With HSE, we obtain for Na₄SiO₄ (tetrasodium orthosilicate) [No. 2] a calculated band gap of 5.0 eV. Calculations on PtBi (platinum monobismuthide) [No. 194] (on the lattice of PtSb) with GGA-PBEsol yield a calculated band gap of 0.0 eV. In the lab, unstrained PtBi (B8_1, P63/mmc) shows a band gap of 0 eV (a metal, no gap). With PBE0, we obtain for BAlN₂ [No. 156] a calculated band gap of 6.2 eV. Calculations on Sc₂InN₃ [No. 119] (on the lattice of InGa2N3) with mBJ yield a calculated band gap of 3.4 eV. With HSE, we obtain for ordered Cs₀.₅Rb₀.₅NiF₃ [No. 225] a calculated band gap of 6.0 eV. With GW (G0W0@PBE), we obtain for fluorite cadmium(II) fluoride [No. 225] a calculated band gap of 5.4 eV. When it is measured, the band gap is 7.8 eV (an indirect gap, at an unstated temperature). Calculations on WO₂I₂ (tungsten diiodide dioxide) [No. 44] with HSE06+D3 yield a calculated band gap of 0.8 eV. With GGA-PBEsol, we obtain for wurtzite ZnO [P63mc] (+2.25% uniaxial strain along [0001]) a calculated band gap of 0.7 eV. In experiments on unstrained ZnO (P63mc), the band gap is 3.4 eV (0 K). With HSE, we obtain for HgIBr (mercuric bromoiodide) [No. 59] a calculated band gap of 1.9 eV. Measurements on HgIBr (alloy, Cmc21) find a band gap of 2.7 eV (approximate absorption edge from UV-vis diffuse reflectance). Calculations on RhCoI₆ [No. 146] with HSE yield a calculated band gap of 1.8 eV. With DD-r²SCANH with spin-orbit coupling, we obtain for CaIn₂S₄ (calcium indium sulfide) [No. 166] a calculated band gap of 2.1 eV. In the lab, CaIn2S4 (Fd-3m) shows a band gap of 1.98 eV. Calculations on AgTlS [No. 194] with r²SCAN yield a calculated band gap of 0.3 eV.